First-principles data

* Y4Ni3MnO12 [P-1]: r2SCAN+U elastic constant (C45) 0.4 GPa, elastic constant (C46) 1.2 GPa, elastic constant (C56) -2.2 GPa
* a-ZnInO$_x$ (Zn:In = 78:22): r2SCAN+rVV10 (remark: a learned potential made the glass) density 5.852 g/cm³, Young's modulus 90.339 GPa, mean coordination of the cations 4.388, mean bond length 2.031 Å, formation energy -1.565 eV/atom
* O$_2$Si [P2$_1$]: LDA computed smallest direct gap 5.842 eV; vs lab value: O2Si (P42/mnm): optical gap 8.75 eV (single crystal, 290 K, optical absorption threshold)
* Cl$_6$Cs$_5$Tl [C2/m]: r2SCAN+rVV10 mean Bader charge (Cs) 0.85 e, mean Bader charge (Tl) 0.73 e, mean Bader charge (Cl) -0.83 e
* In$_2$Sc$_2$Zn$_{15}$ [R-3m]: r2SCAN reflectance (450 nm) 70 %, reflectance (550 nm) 65 %, reflectance (633 nm) 62 %, reflectance (650 nm) 62 %
* Al$_7$Co$_2$Mn$_2$ [C2/m]: r2SCAN shear modulus 83.9 GPa, Young's modulus 205 GPa, Poisson ratio 0.22, density 4.61 g/cm³, hydrostatic bulk modulus 121 GPa, universal anisotropy index 0.28
* Fm-3m CaF$_2$ (110) grown on Fd-3m MgSc$_2$S$_4$ (110): r2SCAN+rVV10 work of separation 0.614 J/m², shortest distance across 1.98 Å, interface dipole -1.67 eV
* In$_3$Pd$_2$Sc [Pmc2$_1$]: r2SCAN plasma frequency 3.59 eV, rms Fermi velocity 5.40 ×10⁵ m/s, resistivity times mean free path 22.3 ×10⁻¹⁶ Ω m², lowest plasma frequency 2.03 eV, highest plasma frequency 5.13 eV, resistivity times mean free path along best axis 12.3 ×10⁻¹⁶ Ω m²
* B$_2$FeRu [Imm2]: r2SCAN lowest optical phonon at the zone centre (negative if imaginary) 228.8 cm⁻¹
* C$_4$H$_3$BrN$_2$ [P2$_1$/c], P = 6 GPa: r2SCAN+D3(BJ) computed band gap 2.93 eV
* As$_2$Ca [P2$_1$/m], free holes: r2SCAN + SOC (remark: The undoped crystal's own electrons and holes change the coefficient by 10 μV/K or more up to 10¹⁹ per cm³ at 300 K, up to 10¹⁹ at 600 K and up to 10²⁰ at 900 K, and the second set's often at heavier doping and lower temperature too. Those values, of which some even have their sign reversed, hang on the overlap, and on giving electrons and holes the same relaxation time. r2SCAN can close a real gap) highest power factor over relaxation time (600 K) 21 ×10¹⁰ W/(m K² s), highest power factor over relaxation time (900 K) 34 ×10¹⁰ W/(m K² s)
* Co$_2$Fe$_3$ [C2/m], +2.4% biaxial strain parallel to (001): MEAM (force field) (remark: without LO-TO splitting) highest zone-center phonon frequency 270 cm-1
* As$_2$SbTeY$_4$ [P2/m]: r2SCAN+rVV10 field gradient Vzz (Sb) -0.88 ×10²¹ V/m², field gradient's asymmetry (Sb) 1, quadrupole coupling size (Sb) 11.5 MHz, highest NQR line (Sb) 3.05 MHz, field gradient Vzz (Te) 2.96 ×10²¹ V/m², field gradient's asymmetry (Te) 0.88
* In3GaN3Sb [P3m1]: SCAN+rVV10 density of states within about 0.2 eV of the Fermi level 0.189 states/eV per atom
* Cl$_6$CsGeY [P312]: HSE06 computed band gap 5.00 eV
* NiUSe3 [Pnma], (010) surface, ending in Ni over Se: r2SCAN work function 5.33 eV